Calculated properties

We ran G0W0 from HSE06 on Au3P3H4 (space group C2/c) (start: HSE06) and found that its minimum direct energy gap Eg from HSE06-based G₀W₀ is 4.21 eV and its Eg^dir − Eg (HSE06+G0W0) is 0.37 eV.
When Rb3SbSe2F4 (space group C2) is calculated with G0W0 from HSE06, the minimum direct energy gap Eg from HSE06-based G₀W₀ is 4.28 eV and the Eg^dir − Eg (HSE06+G0W0) is 0.00 eV.
We ran G0W0 from HSE06 on K2PdAs2 (space group Cmcm) (start: HSE06) and found that its minimum direct energy gap Eg from HSE06-based G₀W₀ is 1.52 eV and its Eg^dir − Eg (HSE06+G0W0) is 0.02 eV.
When Na2O (space group P4/nmm) (start: HSE06) is calculated with G0W0 from HSE06, the minimum direct energy gap Eg from HSE06-based G₀W₀ is 4.85 eV and the Eg^dir − Eg (HSE06+G0W0) is 0.00 eV.
When NH4(HF)2F (space group Imm2) is calculated with G0W0 from HSE06, the minimum direct energy gap Eg from HSE06-based G₀W₀ is 12.85 eV and the Eg^dir − Eg (HSE06+G0W0) is 0.05 eV.
When antifluorite Mg2Ge (start: HSE06) is calculated with G0W0 from HSE06, the minimum direct energy gap Eg from HSE06-based G₀W₀ is 1.96 eV and the Eg^dir − Eg (HSE06+G0W0) is 1.14 eV. Measurements on it find a smallest direct gap of 1.64 eV.
We ran G0W0 from HSE06 on Lu2CCl2 (space group R-3m) (start: HSE06) and found that its minimum direct energy gap Eg from HSE06-based G₀W₀ is 2.29 eV and its Eg^dir − Eg (HSE06+G0W0) is 0.12 eV.
We ran G0W0 from HSE06 on BaH2 (space group P4_2/mnm) (start: HSE06) and found that its minimum direct energy gap Eg from HSE06-based G₀W₀ is 4.64 eV and its Eg^dir − Eg (HSE06+G0W0) is 0.00 eV.
We ran G0W0 from HSE06 on pyrite-type MgO2 and found that its minimum direct energy gap Eg from HSE06-based G₀W₀ is 8.81 eV and its Eg^dir − Eg (HSE06+G0W0) is 0.14 eV. Experiment gives MgO2 (Pa-3) an optical gap of 4.41 eV (nanostructure, UV-Vis absorption).
We ran G0W0 from HSE06 on LiCaBi (space group Pnma) and found that its minimum direct energy gap Eg from HSE06-based G₀W₀ is 1.51 eV and its Eg^dir − Eg (HSE06+G0W0) is 0.01 eV.
When Ba5(Se3)(HF2)2F6 (space group P1) (start: HSE06) is calculated with G0W0 from HSE06, the minimum direct energy gap Eg from HSE06-based G₀W₀ is 3.59 eV and the Eg^dir − Eg (HSE06+G0W0) is 0.10 eV.
When alpha-Bi2Te3 (start: HSE06) is calculated with G0W0 from HSE06, the minimum direct energy gap Eg from HSE06-based G₀W₀ is 0.93 eV and the Eg^dir − Eg (HSE06+G0W0) is 0.00 eV. When it is measured, the smallest direct gap is 0.18 eV.
When AgAuF4 (space group I4/mcm) (start: HSE06) is calculated with G0W0 from HSE06, the minimum direct energy gap Eg from HSE06-based G₀W₀ is 4.00 eV and the Eg^dir − Eg (HSE06+G0W0) is 0.09 eV.